Calculations on a Rh2In3(0001) slab (No. 164) (t_film = 10.9 Å) with DFT-LDA yield a work function φ of 4.6 eV.

Calculations on InSbSe (Cm) with r²SCAN and r²SCAN+rVV10 (remark: signs depend on the cell's orientation) yield a 33 component of the linear electro-optic tensor r of -7.90 pm/V, a 51 component of the linear electro-optic tensor r of -6.32 pm/V, a 42 component of the linear electro-optic tensor r of -4.07 pm/V, a 21 component of the linear electro-optic tensor r of -3.72 pm/V, a 13 component of the linear electro-optic tensor r of -2.94 pm/V and a 23 component of the linear electro-optic tensor r of -2.93 pm/V.

With DFT (PBEsol), we obtain for SrV2O6 (C2/m) an average volume per atom of 13 Å³ per atom. In the lab, SrV2O6 (Pnma) shows a volume of 12.49 Å³/atom (diffraction).

With r²SCAN+U, we obtain for K2WF6 (No. 12) an energy above the convex hull of 0.0 meV atom⁻¹ and a density ρ of 4.60 g cm⁻³.

Calculations on α-PbO2-type tin dioxide (No. 60) (T/K = 600) with DFT (r2SCAN) yield a grain-interior phonon thermal conductivity parallel to a at 100 nm grain size of 8.1 W m-1 K-1, a lattice contribution to the thermal conductivity along b within one grain of size 100 nm of 7.1 W m-1 K-1 and a phonon thermal conductivity in the c direction inside one 100 nm grain of 9.1 W m-1 K-1.

With hybrid DFT (HSE06), we obtain for the (110) surface of Pb3SnS2Se2 (P4/mmm) (14.9 Å film) a surface ionization potential (IP) of 4.2 eV.

With PBE0, we obtain for a Ba_Hf-Lu_Hf pair in monoclinic hafnium oxide (No. 14) (remark: the host may rearrange around Ba_Hf–Lu_Hf(-1)) a (-3/-1) charge transition level above the VBM of 2.27 eV.

Calculations on Ti4ZrN4 (No. 87) (using the Hf4ZrN4 cell parameters) with DFT (PBEsol) yield a lowest zone-center optical phonon frequency (negative if imaginary) of 154.8 1/cm.

With rev-vdW-DF2, we obtain for SnGeSbP (No. 99) an average volume per atom of 24 Å³ per atom.

With DFT (r2SCAN), we obtain for tetragonal barium tungstate a bulk modulus K of 63 GPa. As measured, it has a bulk modulus of 57 GPa.

Calculations on a H_i center in zinc oxalate (No. 14) (at the allowed chemical potentials that minimize its formation energy) with r²SCAN with HSE06 band edges yield an E_form at the VBM (q = +1) of -1.35 eV, an E_form at the VBM (q = 0) of 2.08 eV and an E_form at the VBM (q = -1) of 5.03 eV.

With PET-OMat-S+D3(BJ) (machine-learned potential), we obtain for Na2PtI6 (No. 148) (ε_[11-20] = +1.5%, uniaxial) a lowest zone-center optical phonon frequency (negative if imaginary) of 38.91 1/cm.

Calculations on a Cl_i center in non-crystalline HfSiNO (atomic ratio Hf:Si:N:O = 18.2:18.2:18.2:45.5) (⟨…⟩ over sites) with hybrid DFT (HSE06) (remark: this method failed its lab check in oxides; a learned potential made the glass) yield a (0/+1) charge transition level above the VBM of 1.44 eV, a (0/+1) charge transition level below the CBM of 2.95 eV, a (-1/0) charge transition level above the VBM of 1.20 eV, a (-1/0) charge transition level below the CBM of 3.18 eV, a (-1/+1) charge transition level above the VBM of 1.32 eV and a (-1/+1) charge transition level below the CBM of 3.07 eV.

With hybrid DFT (HSE06), we obtain for Ga4BAs5 (No. 160) a formation energy per atom of -0.3 eV/atom.

With DFT (r2SCAN), we obtain for Sc8CO3N3 (No. 166) a formation energy per atom of -2.3 eV/atom.

With r²SCAN+rVV10, we obtain for Ba2SrB2S6 (No. 12) (T/K = 300) a phonon frequency below which 50% of the heat is carried for a grain size of 100 nm of 40 1/cm and a phonon frequency below which 90% of the heat is carried for a grain size of 100 nm of 150 1/cm.